DFT results

Within r²SCAN, orthorhombic Y2CoGe4 in Amm2, No. 38 is found to have a volume of 19.2 Å³ per atom.
Within r²SCAN, tetragonal Ni2AgCuIn8 in P422, No. 89 is found to have a volume of 19.6 Å³ per atom.
Experiment gives unstrained Bi3S3O2 (I4/mmm) a volume of 20.31 Å³/atom (diffraction). Within r2SCAN+D3(BJ), tetragonal Bi3S3O2 in I4/mmm, No. 139 (+0.8% biaxial strain in the (001) plane) is found to have a volume of 20.7 Å³ per atom.
orthorhombic SrCo2O4 in Pmmn, No. 59 was studied in r²SCAN, where its volume equals 11.4 Å³ per atom.